Computed values

[r²SCAN+rVV10] BaAgAuGeS4 (C2): atomic volume = 24.0 Å^3/atom
[DFT-r2SCAN] A15 Ta3Ge, spin-paired calculation: atomic volume = 17.1 Å^3/atom
[DFT-r2SCAN] BiSeO (I4/mmm), -1% uniaxial strain along [001]: atomic volume = 20.6 Å^3/atom
[r²SCAN+rVV10] LaY2ScSe6 (R3, No. 146): atomic volume = 28.5 Å^3/atom
[DFT-r2SCAN] Na4ScAs (I4/mmm, No. 139): atomic volume = 32.5 Å^3/atom
[DFT-r2SCAN] Gd3Ru (Pnma, No. 62): atomic volume = 27.4 Å^3/atom
[DFT-r2SCAN] Ca3ThZr2N6 (C2/m, No. 12): atomic volume = 14.4 Å^3/atom
[DFT-PBEsol] Cu2ZnSnS4 (I-4, No. 82), (110)-plane biaxial strain: +1.6%: atomic volume = 19.8 Å^3/atom; vs expt.: unstrained Cu2ZnSnS4 (I-4): volume 20.02 Å³/atom (293 K, diffraction)
[DFT-r2SCAN] Rh3Cu2Sb (P-3m1, No. 164): atomic volume = 14.0 Å^3/atom
[DFT-r2SCAN] Cr4AlB5 (Cmcm, No. 63): atomic volume = 8.6 Å^3/atom
[DFT-r2SCAN] Na2Bi5AuO11 (P4/mbm, No. 127): atomic volume = 15.4 Å^3/atom; vs expt.: volume 15.12 Å³/atom (diffraction)
[vdW-DF2] GeC (P63/mmc, No. 194), -2.4% [0001] uniaxial strain: atomic volume = 18.1 Å^3/atom
[DFT-r2SCAN] Ce2PuN3 (Immm, No. 71): atomic volume = 15.9 Å^3/atom
[DFT-r2SCAN] La15InSi24O72 (P1, No. 1): atomic volume = 14.3 Å^3/atom
[GFN1-xTB (tight binding)] SbB3N4 (Amm2, No. 38): atomic volume = 11.4 Å^3/atom
[DFT-r2SCAN] Ba9Nb2(N3)N9 (P-1, No. 2): atomic volume = 21.0 Å^3/atom; vs expt.: volume 20.46 Å³/atom (diffraction)